Calculated properties

Calculations on monoclinic Al2Ge2O7(110) covered by tetragonal NbP(001) with r2SCAN+rVV10 yield a shortest interatomic distance across the interface of 2.08 angstrom.
With DFT (PBEsol), we obtain for bismuth phosphide (BiP) (space group P2/m, no. 10) a near-Fermi-level density of states (DOS, window half-width ≈ 0.4 eV) of 0.273 states/eV per atom.
Calculations on magnesium nitride (Mg3N2) (space group R-3c, no. 167) with r2SCAN meta-GGA yield a one-dimensional r.m.s. amplitude of vibration of magnesium atoms at 0 K of 0.050 angstrom and a one-dimensional r.m.s. amplitude of vibration of nitrogen atoms at 0 K of 0.054 angstrom.
Calculations on ZrAgAuZn (space group F-43m, no. 216) with r2SCAN meta-GGA yield a partial DOS of Zr 4d states at EF per eV and Zr atom of 0.86, a partial DOS of Ag 4d states at EF per eV and Ag atom of 0.067, a partial DOS of Au 5d states at EF per eV and Au atom of 0.072 and a partial DOS of Zn 3d states at EF per eV and Zn atom of 0.006.
With r2SCAN+rVV10 with HSE06 band edges, we obtain for Se on Cd's site in Cd2TeSe (space group P-4m2) (in the growth that favours it most) (remark: further charges may be stable) a formation energy (EF = Eg/2) of 1.82 eV.
With HSE06 with spin–orbit coupling, we obtain for valence-band holes in CaAl2Se4 (space group Cccm, no. 66) a thermoelectric power at 900 K and a carrier density of 1e+18 cm⁻³ of 725 uV/K, a thermoelectric power at 900 K and a carrier density of 1e+19 cm⁻³ of 527 uV/K, a thermoelectric power at 900 K and a carrier density of 1e+20 cm⁻³ of 330 uV/K and a thermoelectric power at 900 K and a carrier density of 1e+21 cm⁻³ of 146 uV/K.
Calculations on MgTi3O6 (space group R-3, no. 148) with r2SCAN+U yield an elastic constant C11 of 311 GPa, an elastic constant C12 of 100 GPa, an elastic constant C13 of 81.7 GPa, an elastic constant C33 of 251 GPa, an elastic constant C44 of 75.5 GPa and an elastic constant C14 of 14.4 GPa.
Calculations on Ru5Ge (space group P-3m1, no. 164) (at the lattice parameters of Fe5Ge) with PBEsol+DMFT yield a calculated bandgap of 0.00 eV.
Calculations on V on Cd's site in Cd4Te3Se (space group P-43m) with r2SCAN+rVV10 with HSE06 band edges yield an emission bandwidth at 300 K for hole capture by a center of charge 0 of 0.28 eV.
Calculations on a statistically disordered mixed crystal of TiSe0.514S1.486 (space group P-3m1, no. 164) with r2SCAN+rVV10 yield a heat of mixing of 1.5 meV atom⁻¹, an interaction parameter of mixing Ω_mix of 0.012 eV per shared site, a volumetric mass density of 3.75 g/cm³ and a volume in excess of the Vegard's law prediction of 0.6 %.
Calculations on Sn4GeSi3 (space group Pmm2) with r2SCAN meta-GGA yield a min. optical phonon freq. at Γ (imag. as negative) of 44.89 1/cm.
Calculations on IrPtZnGa (space group Pmmm) with r2SCAN meta-GGA yield a CIELAB lightness L* of 77, an a* of 0.00, a b* coordinate in CIELAB colour space of 4 and a C*ab of 4.
With HSE06 hybrid DFT, we obtain for the (11-20) surface of BaNiCu2 (space group R-3m) (4.2 Å film) (remark: doubtful: it includes the strain energy of another functional's geometry) a γ_surf of 0.85 J/m².
Calculations on tantalum(V) oxybromide (TaOBr3) (space group Aem2, no. 39) with MS1 yield a calculated smallest valence-to-conduction band gap at the same k-point of 2.648 eV.
With r2SCAN meta-GGA, we obtain for In3Al2GaN6 (space group C2/m, no. 12) (remark: without LO-TO splitting) a highest-frequency Γ mode without LO–TO splitting of 622 1/cm.
Calculations on brownmillerite-type dicalcium ferrite with B3LYP yield a K0 of 130 GPa.
Calculations on ordered ZrTiGe0.5Si0.5 (space group P4mm, no. 99) with r2SCAN meta-GGA yield a wavelength of the reflectance dip of 480 nm and a reflectivity at the dip wavelength of 48 %.
With r2SCAN with spin–orbit coupling, we obtain for C22H26Cl2N6Pd (space group P-1) a valence-band spin splitting Δv of 0.00 meV, a valence-band spin-splitting coefficient α of 0.00 eV Å, a magnitude of the conduction-band spin splitting of 0.00 meV and a spin-splitting coefficient αCB of 0.00 eV Å.
Calculations on BaMnS3 (space group P63/mmc, no. 194) with r2SCAN shifted to the HSE06 gap yield a real part of the refractive index at 589 nm with the electric field perpendicular to c of 3.36 and a refractive index at 589 nm for light polarized along c of 4.24.
Calculations on Mo substituting for Ta in TaNi3 (space group P63/mmc, no. 194) (1/6 substitution) with HSE06 hybrid DFT yield a near-Fermi-level density of states (DOS, window half-width ≈ 0.4 eV) of 0.307 states/eV per atom.
With r2SCAN meta-GGA, we obtain for Gd2AuGe (space group Amm2, no. 38) a ΔEf of -0.90 eV/atom.
Calculations on Ba2Bi (space group P4/nmm, no. 129) with r2SCAN+rVV10 yield a ΔE to next VB (same spin) of 0.00 eV.
With r2SCAN meta-GGA, we obtain for Hf2Zr3NbN6 (space group C2/m) an abs. cross section per particle volume (small sphere in water, 400–700 nm) of 44 μm²/μm³ and an abs. cross section per particle volume (small sphere in water, 700–1350 nm) of 1.7 μm²/μm³.
Calculations on Cs2Y2PaSe6 (space group C2/m, no. 12) with r2SCAN+rVV10 shifted to the HSE06 gap yield a calculated offset of the absorption onset above the band gap of 0.04 eV, an E_onset (direct absorption, α = 10/μm) of 4.36 eV, a direct absorption coefficient at 589 nm of 0.00 per μm and a photovoltaic efficiency limit of a 0.5 μm film from direct optical transitions of 13.8 %.
With optPBE-vdW, we obtain for rock-salt gallium(II) telluride (space group Fm-3m, no. 225) (+1.5% equibiaxial strain in (001)) (remark: without LO-TO splitting) a highest-frequency Γ mode without LO–TO splitting of 90 1/cm. As measured, unstrained GaTe (monoclinic, C2/m) has a highest zone-centre phonon of 283.8 cm⁻¹ (angle-resolved polarized Raman).
With r2SCAN meta-GGA, we obtain for La2In3 (space group Fdd2) a 5d orbital population per La atom (occupied states) of 2.1, a centroid of the occupied La 5d PDOS (EF = 0) of -1.56 eV, a 4f orbital population per La atom (occupied states) of 0.1, a centroid of the occupied La 4f PDOS (EF = 0) of -1.06 eV, a 5s orbital population per In atom (occupied states) of 1.1 and a centroid of the occupied In 5s PDOS (EF = 0) of -5.37 eV.
Calculations on WRu (space group Pm-3m, no. 221) with PBEsol+DMFT yield a long-time d-shell moment in the paramagnet (maximum over sites) of 0.381 μB, a maximum instantaneous local moment of a d shell of 1.571 μB and a quasiparticle mass enhancement 1/Z of 1.300.
Calculations on Ni on Zn's site in cubic ZnIn2S4 (space group Fd-3m) (in the growth that favours it most) with r2SCAN with HSE06 band edges yield an energy of formation for net charge -2 with the electron chemical potential at the VBM of 5.06 eV.
Calculations on Fe6CoPt (space group R-3m) with r2SCAN meta-GGA yield a shear modulus of 92 GPa and a modulus of elasticity in tension of 238 GPa.
Calculations on Si on O's site in cubic Y2O3 (space group Ia-3) with r2SCAN with HSE06 band edges yield a zero-phonon energy for hole capture at a centre of charge +3 of 3.25 eV, a mean phonon energy of the q → q + 1 hole-capture transition with q = +3 of 53 meV and a peak photon energy emitted if hole capture by the +3 charge state is radiative of 2.28 eV.
Calculations on HfTiAu4 (space group P4/mmm) with r2SCAN meta-GGA yield a Re εr at 633 nm wavelength of 8.7 and an Im(ε) at 633 nm of 21.
Calculations on Sc2Mn3Si5 (space group Ibam, no. 72) with r2SCAN meta-GGA yield an unscreened plasma frequency of 1.87 eV, a root-mean-square Fermi velocity of 2.97 ×10⁵ m/s, a λ × ρ0 of 44.1 ×10⁻¹⁶ Ω m², a lowest free-carrier plasma energy of 1.12 eV, a highest plasma frequency ωp in any direction of 2.32 eV and a ρλ product along the best axis of 29.1 ×10⁻¹⁶ Ω m².